Measurements on FeTe2 (Pnnm) find a volume of 21.44 Å³/atom (diffraction). With PBEsol, we obtain for pyrite-type iron ditelluride a V/N of 19.7 Å^3/atom.